First-principles data

melt-quenched amorphous Si31.4Ca8.3O38.6N21.7 was studied in r2SCAN+rVV10 (remark: a learned potential made the glass), where its harmonic vibrational heat capacity per unit mass at 100 K equals 0.242 J/g·K, its harmonic vibrational heat capacity per unit mass at 150 K equals 0.392 J/g·K, its harmonic vibrational heat capacity per unit mass at 200 K equals 0.519 J/g·K, its harmonic vibrational heat capacity per unit mass at 250 K equals 0.626 J/g·K, its harmonic vibrational heat capacity per unit mass at 300 K equals 0.714 J/g·K and its harmonic vibrational heat capacity per unit mass at 400 K equals 0.845 J/g·K.
Within BEEF-vdW, HfVC (Pmn2_1) is found to have a ΔHf of -0.5 eV/atom.
YZn6Ga6 (Immm) was studied in DFT-r2SCAN, where its average volume per atom equals 17 A^3/atom.
Within r2SCAN and r2SCAN+rVV10, BaAg2SnSeS3 (P1) is found to have a refractive index for light polarized at θ = 88° from z and φ = 47° from x of 2.388, a refractive index for light polarized at θ = 51° from z and φ = −44° from x of 2.554 and a refractive index for light polarized at θ = 39° from z and φ = 139° from x of 2.637.
Within optPBE-vdW, Sn2TiS6 (P-31m) is found to have a lowest ω_opt(Γ) (< 0 if imaginary) of -85.82 1/cm.
BaCr2O4 (Pmmn) was studied in r2SCAN+U, where its computed energy gap equals 2.6 eV.
Experimentally, PbO2 (P42/mnm) has a volume of 13.88 Å³/atom (diffraction). Within DFT-r2SCAN, beta-PbO2 (P4_2/mnm) is found to have an average volume per atom of 14 A^3/atom.
Within r2SCAN+rVV10, C16H14N2OS (P2_1) is found to have a stiffness coefficient c11 of 26.2 GPa, a stiffness coefficient c12 of 8.3 GPa, a stiffness coefficient c13 of 4.2 GPa, a stiffness coefficient c22 of 20.6 GPa, a stiffness coefficient c23 of 6.7 GPa and a stiffness coefficient c33 of 20.7 GPa.
BaAu11Al (C2/m) was studied in DFT-r2SCAN, where its average volume per atom equals 20 A^3/atom.
SrAg2SeS (I4cm) was studied in DFT-HSE06, where its computed energy gap equals 1.8 eV.
SrCaO2 (P4/mmm) was studied in DFT-r2SCAN (remark: without LO-TO splitting), where its highest optical phonon frequency at Γ equals 387 1/cm.
Within MS-PBEl, BaMgN4 (C2) is found to have an average volume per atom of 16 A^3/atom.